{"compound": "Pb₃ZrTi₂O₉", "space_group": "Pmm2, #25", "system": "mobile holes (h⁺)", "method": "HSE06 + spin-orbit coupling", "Seebeck coefficient at 300 K (doping 1e+18 per cm³) [μV/K]": 484, "Seebeck coefficient at 300 K (doping 1e+19 per cm³) [μV/K]": 289, "Seebeck coefficient at 300 K (doping 1e+20 per cm³) [μV/K]": 118, "Seebeck coefficient at 300 K (doping 1e+21 per cm³) [μV/K]": 29}
{"compound": "C₆H₆N₂O", "space_group": "P2₁/c, #14", "method": "r2SCAN+rVV10", "energy above hull [meV/atom]": 178, "cohesive energy [eV/atom]": 5.03, "density [g/cm³]": 1.52}
{"compound": "HfTi2MnCo8", "space_group": "R3m", "method": "r2SCAN+DMFT at 600 K with a fixed double counting", "magnetic ions' share of the states at the poorer edge of the gap by DMFT, taken as 0 if there is no gap or a wide band sets it [%]": 0.00}
{"compound": "Cu₆NbVSe₈", "space_group": "P4̄2m, #111", "method": "DFT-r2SCAN", "electronic permittivity": 7.33, "ionic permittivity": 0.34, "refractive index": 2.71, "birefringence": 0.004, "reflectance below the gap": 0.212, "electronic polarisability [Å³ per formula unit]": 57.6}
{"compound": "Fe2As", "space_group": "P4/nmm", "system": "(100) surface, ending in Fe2As over Fe2As", "method": "DFT-r2SCAN", "surface energy [J/m2]": 1.12}
{"compound": "Cu₂HfTeSe₂", "space_group": "C2/m, #12", "method": "DFT-r2SCAN", "energy above hull [meV/atom]": 70, "cohesive energy [eV/atom]": 4.32, "density [g/cm³]": 7.46, "formation energy with spin-orbit coupling [eV/atom]": -0.740}
{"compound": "YMg₅Rh₆", "space_group": "Cmmm, #65", "method": "DFT-r2SCAN", "elastic constant (C11) [GPa]": 208, "elastic constant (C12) [GPa]": 72.2, "elastic constant (C13) [GPa]": 91.8, "elastic constant (C22) [GPa]": 209, "elastic constant (C23) [GPa]": 89.4, "elastic constant (C33) [GPa]": 192}
{"compound": "RuNiCu", "space_group": "Imm2, #44", "system": "P = 10 GPa", "method": "rev-vdW-DF2", "density of states within about 0.2 eV of the Fermi level [states/eV per atom]": 1.458, "mean Fermi velocity [10⁵ m/s]": 2.100}
{"compound": "BaS₃", "space_group": "P4̄2₁m, #113", "method": "r2SCAN+rVV10", "highest phonon frequency [cm-1]": 474, "highest longitudinal phonon frequency at gamma [cm-1]": 474, "mean phonon frequency [cm-1]": 194, "Debye temperature of the mean phonon frequency [K]": 372, "widest phonon gap [cm-1]": 208, "zero point energy [meV/atom]": 36.1}
{"compound": "CoCrV₄O₁₂", "space_group": "P1, #1", "method": "r2SCAN+U", "formation energy [eV/atom]": -2.22}
{"compound": "TbAgSe₂(100) slab", "space_group": "I4₁md, #109", "method": "HSE06, as a correction to r2SCAN+rVV10", "remark": "a learned potential puts a cut that couldn't be used 0.10 J/m² lower; the crystal distorts in a learned potential; 4f levels left out", "surface ionisation energy by HSE06 [eV]": 4.49, "surface electron affinity by HSE06 [eV]": 3.05}
{"compound": "Cs₆OTe₂", "space_group": "Fm3̄m, #225", "method": "DFT (LDA)", "volume [Å³/atom]": 38.1}
{"compound": "TiZrVTe₆", "space_group": "Cm, #8", "system": "+1.6% equibiaxial strain in (001)", "method": "DFT (LDA)", "magnetic moment [μB/atom]": 0.16}
{"compound": "LaPd2Al4", "space_group": "Pnma", "method": "DFT-r2SCAN", "mean Bader charge (La) [e]": 1.47, "mean Bader charge (Pd) [e]": -3.04, "mean Bader charge (Al) [e]": 1.15}
{"compound": "LaMn₂Ge₂", "space_group": "I4/mmm, #139", "method": "DFT-PBEsol", "current weighted mean free path at 300 K [nm]": 1.7, "size of the currents spin polarisation [%]": 0.0}
{"compound": "rock-salt TaC", "space_group": "Fm-3m", "system": "dilute N solute", "method": "DFT-r2SCAN", "heat of solution of N on C's site [eV]": -1.34, "heat of solution of N on C's site at saturation [eV]": 0.36, "change of volume by one atom of N on C's site [Å³]": -0.6}
{"compound": "Zr₃NiAl₃Si₂", "space_group": "P6̄2m, #189", "method": "DFT-r2SCAN", "electrons per atom (filled shells, Zr 4d)": 3.2, "band centre from the Fermi level (filled shells, Zr 4d) [eV]": -2.43, "electrons per atom (filled shells, Ni 3d)": 8.9, "band centre from the Fermi level (filled shells, Ni 3d) [eV]": -2.47, "electrons per atom (filled shells, Al 3p)": 2.3, "band centre from the Fermi level (filled shells, Al 3p) [eV]": -3.83}
{"compound": "CdI2-type GeI2", "space_group": "P-3m1", "system": "gap: HSE06", "method": "r2SCAN with the gap of HSE06, with independent particles", "highest principal long-wave refractive index": 2.92, "energy of the single oscillator that stands for its dispersion [eV]": 4.4}
{"compound": "La₂FeGe₂", "space_group": "C2/m, #12", "method": "DFT-r2SCAN", "mean Bader basin volume (La) [Å³]": 24.8, "mean Bader basin volume (Fe) [Å³]": 16.4, "mean Bader basin volume (Ge) [Å³]": 26.7}
{"compound": "Sc₈C₃NSe₃", "space_group": "R3̄m, #166", "method": "DFT-r2SCAN", "field gradient Vzz (C) [×10²¹ V/m²]": 0.31, "field gradient's asymmetry (C)": 0.48, "field gradient Vzz (N) [×10²¹ V/m²]": -0.11, "field gradient's asymmetry (N)": 0.00, "quadrupole coupling size (N) [MHz]": 0.055, "highest NQR line (N) [MHz]": 0.041}
{"compound": "Cu2ZnSnS4", "space_group": "I-4", "experiment": "volume 20.02 Å³/atom (293 K, diffraction)", "method": "B3LYP", "volume [Å³/atom]": 21.2}
{"compound": "Ba₂Cu₄Sb₃As", "space_group": "P4̄m2, #115", "method": "DFT-r2SCAN", "elastic constant (C11) [GPa]": 98.7, "elastic constant (C12) [GPa]": 50.6, "elastic constant (C13) [GPa]": 47.2, "elastic constant (C33) [GPa]": 103, "elastic constant (C44) [GPa]": 35.2, "elastic constant (C66) [GPa]": 31.4}
{"compound": "cubic HfO₂(111)/ZnV₂O₆(201) heterostructure", "method": "r2SCAN+rVV10 with HSE06 band edges", "valence offset (film less substrate) [eV]": 0.09, "conduction offset (film less substrate) [eV]": 1.94}
{"compound": "ScPd₂", "space_group": "C2/m, #12", "method": "DFT-r2SCAN", "permittivity at 633 nm (ε1)": 4.8, "permittivity at 633 nm (ε2)": 20}
{"compound": "BiNiIO₆", "space_group": "P3̄1c, #163", "method": "r2SCAN+U", "bulk modulus [GPa]": 139}
{"compound": "V₃Si₂Ge₄", "space_group": "C2, #5", "method": "optB88-vdW", "density of states within about 0.4 eV of the Fermi level [states/eV per atom]": 0.505}
{"compound": "Y₂ScIn₃Te₆", "space_group": "C2/m, #12", "method": "r2SCAN+rVV10", "elastic constant (C44) [GPa]": 31.0, "elastic constant (C55) [GPa]": 30.8, "elastic constant (C66) [GPa]": 23.6, "elastic constant (C15) [GPa]": -13.1, "elastic constant (C25) [GPa]": 13.2, "elastic constant (C35) [GPa]": 0.0}
{"compound": "4H SiC(112̄0) on top of AlGa₃N₄(010) [wurtzite (11-20)]", "method": "r2SCAN+rVV10", "work of separation [J/m²]": 4.45, "shortest distance across [Å]": 1.79, "interface dipole [eV]": 1.23}
{"compound": "CsK₂BP₂", "space_group": "C2/c, #15", "method": "r2SCAN+rVV10", "energy above hull [meV/atom]": 10, "cohesive energy [eV/atom]": 3.22, "density [g/cm³]": 2.52}
{"compound": "C₄H₁₂BKO₁₂Sr", "space_group": "P1, #1", "method": "r2SCAN and r2SCAN+rVV10", "refractive indices for light polarised (at θ = 88° from z and φ = 56° from x)": 1.508, "refractive indices for light polarised (at θ = 87° from z and φ = 147° from x)": 1.572, "refractive indices for light polarised (at θ = 4° from z and φ = −73° from x)": 1.593}
{"compound": "TiRhPdCu", "space_group": "Pmmm, #47", "method": "DFT-PBEsol", "volume [Å³/atom]": 13.5}
{"compound": "Ti₄CAs₂", "space_group": "Pbam, #55", "method": "DFT-r2SCAN", "magnetisation [T]": 0.094, "spin polarisation at Fermi level [%]": 1}